Simulation summary

Zr4Nb4Ni intermetallic in C2/m / r²SCAN / net magnetization: 0.00 μB/atom
strontium gallium nitride Sr3Ga2N4 in C2/c / r²SCAN / elastic constant C46: 13.3 GPa
Sc3IrC4 in C2/m, holes / r2SCAN with spin–orbit coupling (remark: The undoped crystal's own electrons and holes change the coefficient by 10 μV/K or more up to 10²¹ per cm³ at 300 K, up to 10²¹ at 600 K and up to 10²¹ at 900 K, and the second set's often at heavier doping and lower temperature too. Those values hang on the overlap, and on giving electrons and holes the same relaxation time. r2SCAN can close a real gap) / (PF/τ)_max (300 K): 7.0 ×10¹⁰ W/(m K² s) / (PF/τ)_max (600 K): 12 ×10¹⁰ W/(m K² s) / (PF/τ)_max (900 K): 12 ×10¹⁰ W/(m K² s)
lead selenide PbSe in P63/mmc / r2SCAN+rVV10 / E_hull: 96 meV/atom / E_coh: 3.48 eV atom⁻¹ / D_calc: 8.20 g/cm³ / DFT+SOC formation energy: -0.473 eV atom⁻¹ [expt.: PbSe (Fm-3m): cohesive energy = 523 kJ/mol (heats of formation), density = 8.1 g/cm³ (300 K), formation enthalpy = -99.26 kJ/mol (powder, oxide-melt solution calorimetry)]
BeSiAsP in Cc, C on the P site, in the growth that favours it most / r2SCAN with HSE06 band edges / formation energy in the 0 charge state with the Fermi level at the valence band maximum: 2.35 eV / formation energy in the -1 charge state with the Fermi level at the valence band maximum: 2.39 eV
BiSn4PTe4 in C2/m / r²SCAN / D_calc: 6.64 g/cm³ / E_coh: 2.95 eV atom⁻¹ / D(E_F): 0.012 per eV per atom
potassium ytterbium sulfide KYbS2 in R-3m / r²SCAN / volume scaling exponent of the magnetic moment: -0.13 / bulk modulus: 45.0 GPa
Pt2Si on GaAs(110) / r²SCAN / interface energy: 0.81 J m-2
CaSeO4 in Cmce, at 600 K / r²SCAN / 50% thermal conductivity accumulation frequency: 60 cm-1 / 90% thermal conductivity accumulation frequency: 190 cm-1
Cd5TeSe4 in P3m1, holes / HSE06 with spin–orbit coupling / thermopower at 900 K for a doping level of 1e+18 cm⁻³: 243 μV K⁻¹ / thermopower at 900 K for a doping level of 1e+19 cm⁻³: 279 μV K⁻¹ / thermopower at 900 K for a doping level of 1e+20 cm⁻³: 118 μV K⁻¹
francium potassium gadolinium iodide Fr2KGdI6 in Fm-3m / r2SCAN+rVV10 / d_NN(Gd–I): 3.02 Å / d_NN(K–I): 3.27 Å / d_NN(Fr–I): 4.45 Å
A-type Y2O3 in P-3m1 / r²SCAN / ab-plane hole mass: 1.7 m_0 / hole effective mass along c: 0.78 m_0
neptunium gold silicide NpAu2Si2 in I4/mmm, (101) face, outermost layer a half layer of Np, subsurface Au / r²SCAN / work function Φ: 3.23 eV
Sc2ZrAl3 intermetallic in Imma / r²SCAN / ω_p: 3.50 eV / Fermi velocity v_F (rms): 3.78 ×10⁵ m/s / product of resistivity and mean free path: 16.7 ×10⁻¹⁶ Ω m² / smallest intraband plasma frequency: 2.92 eV / highest plasma frequency ω_p in any direction: 3.76 eV / ρλ product along the best axis: 13.9 ×10⁻¹⁶ Ω m²
Ti8C3N2 in C2/m / r2SCAN+DMFT at 600 K with a fixed double counting, paramagnetic / band gap of the paramagnetic state from DMFT: 0.0 eV / correlation-induced mass enhancement calculated with DMFT: 1.15
Ba5V3O12Cl apatite / r²SCAN / E_hull: 0.0 meV/atom / E_coh: 5.98 eV atom⁻¹ / D_calc: 4.71 g/cm³
CoRhGa2 in Fm-3m / r²SCAN / Co 3d PDOS at E_F (states/eV/Co atom): 0.32 / Rh 4d PDOS at E_F (states/eV/Rh atom): 0.29 / Ga 4s PDOS at E_F (states/eV/Ga atom): 0.015 / Ga 4p PDOS at E_F (states/eV/Ga atom): 0.13
orthorhombic PbBr2 / r2SCAN+rVV10 / heat of formation: -1.05 eV atom⁻¹ [expt.: formation enthalpy = -277.4 kJ/mol (298 K)]
ZnBr2 in I41/acd, interstitial Br, in the growth that favours it most / r2SCAN+rVV10 with HSE06 band edges / formation energy in the +1 charge state with the Fermi level at the valence band maximum: 1.11 eV / formation energy in the 0 charge state with the Fermi level at the valence band maximum: 2.94 eV / formation energy in the -1 charge state with the Fermi level at the valence band maximum: 5.07 eV
ordered Ga1.75Al0.25O3 in P-1, F on the O site, site 2i at 0.45 0.22 0.44 / HSE06 / E(1+/0) - E_VBM: 4.34 eV / E_CBM - E(1+/0): 0.04 eV
Nd3Mn4Sn4 in Immm / r²SCAN / electron occupation of the 5p subshell per tin atom: 3.3 / mean energy of the filled tin 5p states measured from the Fermi level: -2.57 eV
Ba2Mg5Sn3 in Ibam / r²SCAN / electron occupation of the 5p subshell per barium atom: 6.0 / mean energy of the filled barium 5p states measured from the Fermi level: -14.12 eV / electron occupation of the 5s subshell per tin atom: 1.7 / mean energy of the filled tin 5s states measured from the Fermi level: -7.33 eV / electron occupation of the 5p subshell per tin atom: 4.2 / mean energy of the filled tin 5p states measured from the Fermi level: -2.05 eV
yttrium ruthenium germanide Y3Ru2Ge7 in Cmmm / r²SCAN / L*: 77 / a*: 0.00 / b* coordinate in CIELAB colour space: 0.00 / CIELAB chroma C*: 0.00
magnesium cadmium mercury telluride Mg2Cd2HgTe5 in R3m / HSEsol+SOC / calculated E_g: 0.99 eV